DFT results

Calculations on MoPd5Cu4 [P4/mmm, no. 123] with r²SCAN (remark: metallic, and in good metals electrons carry most of the heat) yield a bulk-to-shear modulus ratio of 2.92, a longitudinal sound velocity of 5.03 km/s, a shear sound velocity of 2.44 km/s, an average sound speed v_avg of 2.74 km/s, a Debye temperature θD of 342 K and an amorphous limit of the lattice thermal conductivity of 0.97 W m⁻¹ K⁻¹.
Calculations on CaFe2O(BO3)2 [R32] with r²SCAN+U yield a bulk-to-shear modulus ratio of 3.72, a longitudinal sound velocity of 6.54 km/s, a shear sound velocity of 2.91 km/s, an average sound speed v_avg of 3.28 km/s, a Debye temperature θD of 403 K and an amorphous limit of the lattice thermal conductivity of 1.2 W m⁻¹ K⁻¹.
Calculations on SrHg2Br6 [C2/m] with r²SCAN+rVV10 yield a first-neighbor distance r(Hg–Br) of 2.55 angstrom and a first-neighbor distance r(Sr–Br) of 3.06 angstrom.
With MS2, we obtain for LaTe3 [Cmcm, no. 63] a ΔEf of -1.16 eV atom⁻¹.
With r²SCAN+rVV10, we obtain for amorphous La30Zr29Al24Hf17 oxide (remark: a learned potential made the glass) a ρ of 5.976 g/cm³, a Young modulus of 125.056 GPa, a ⟨CN_cation⟩ of 6.126, an avg. bond length of 2.203 angstrom and a formation energy E_f of -3.625 eV atom⁻¹.
Calculations on Ba3MgRuIrO9 [P-3m1, no. 164] with r²SCAN yield a Curie–Weiss temperature of -215 K.
Calculations on TaMoGaC [P-3m1, no. 164] with r²SCAN yield an elastic shear modulus of 108 GPa, a Young modulus of 277 GPa, a Poisson ratio (ν) of 0.28, a mass density of 10.9 g/cm³, an inverse volume compressibility of 207 GPa and an AU of 0.58.
With r²SCAN+SOC, we obtain for hole carriers in AgSb(PO4)2 [P-3, no. 147] a 600 K Seebeck coefficient when doped to 1e+18 carriers per cubic centimeter of 765 μV K⁻¹, a 600 K Seebeck coefficient when doped to 1e+19 carriers per cubic centimeter of 566 μV K⁻¹, a 600 K Seebeck coefficient when doped to 1e+20 carriers per cubic centimeter of 369 μV K⁻¹ and a 600 K Seebeck coefficient when doped to 1e+21 carriers per cubic centimeter of 184 μV K⁻¹.
With r²SCAN+U, we obtain for Cs2U(PO4)2 [P-3m1, no. 164] (remark: has imaginary modes; without LO-TO splitting) a highest optical phonon frequency at Γ of 1166 cm-1.
With r²SCAN, we obtain for Ga2S3 [Imm2] an elastic stiffness constant C11 of 117 GPa, an elastic stiffness constant C12 of 3.5 GPa, an elastic stiffness constant C13 of 20.8 GPa, an elastic stiffness constant C22 of 79.5 GPa, an elastic stiffness constant C23 of 22.5 GPa and an elastic stiffness constant C33 of 49.5 GPa.
Calculations on HgGeBr2 [R3m] with r²SCAN+rVV10 yield a calculated SOC-corrected minimum direct gap of 2.21 eV.
Calculations on TlCuTeSe3 [Cmcm] with r²SCAN+rVV10 yield a DOS(EF) of 0.32 per eV per atom.
Calculations on CuZnSb [F-43m, no. 216] with HSE06 yield a calculated bandgap of 0.00 eV.
With r²SCAN, we obtain for CoO [R-3m, no. 166] a mean combined spin moment of each Co atom and the polarization it induces of 2.86 μ_B.
With r²SCAN, we obtain for Y3LuB4 [Cm] (-0.8% biaxial strain in the (001) plane) a wavenumber of the lowest-lying optical phonon at the Brillouin zone centre (negative if imaginary) of 111.3 cm-1.
Calculations on Cu3Si [Pmm2, no. 25] with r²SCAN yield an ε1 at 633 nm of -17 and an imaginary relative permittivity (2nk) at 633 nm of 18.
With HSE06, we obtain for Rb2PbHgO4 [C2, no. 5] a calculated bandgap of 2.39 eV.
Calculations on Er3Si5 on Si(111), with segregated Pd with r²SCAN yield a γ_int of -0.11 J m-2.
With r²SCAN+U shifted to the HSE06 gap, we obtain for Rb4K2Fe2O5 [C2/m, no. 12] a direct-transition absorption onset at α = 1 × 10⁴ cm⁻¹ of 3.06 eV, a calculated optical absorption onset relative to Eg of 0.40 eV, a direct-transition absorption onset at α = 10 × 10⁴ cm⁻¹ of 3.83 eV, an α_dir(589 nm) of 0.00 per μm and an ideal solar conversion efficiency of a 0.5 micron thick PV cell without phonon-assisted absorption of 4.3 %.
With r²SCAN+rVV10, we obtain for the trigonal La2O2S(0001)/tetragonal YPO4(100) interface a work of separation per unit area of 1.18 J m-2, a shortest nearest-neighbour distance across the interface of 2.16 angstrom and an interfacial dipole of -1.04 eV.
Calculations on hcp Pt with HSE06 yield an average volume per atom of 15.3 Å3/atom. When Pt (Fm-3m) is measured, the volume is 15.09 Å³/atom (diffraction).
With LDA, we obtain for K2RhO2F [P-3m1, no. 164] an average electronic part of the relative permittivity of 5.193, a directionally averaged long-wavelength refractive index of 2.279 and a birefringence (ne − no) of -0.753.
Calculations on Mg4MnPd15 [P4/mmm, no. 123] with r²SCAN yield a mean Bader charge on magnesium atoms of 1.62 e, a mean Bader charge on manganese atoms of 0.99 e and a mean Bader charge on palladium atoms of -0.50 e.
Calculations on Ba6RuAu [R-3, no. 148] with r²SCAN yield an elastic stiffness constant C11 of 22.2 GPa, an elastic stiffness constant C12 of 7.1 GPa, an elastic stiffness constant C13 of 7.0 GPa, an elastic stiffness constant C33 of 28.5 GPa, an elastic stiffness constant C44 of 7.3 GPa and an elastic stiffness constant C14 of -1.9 GPa.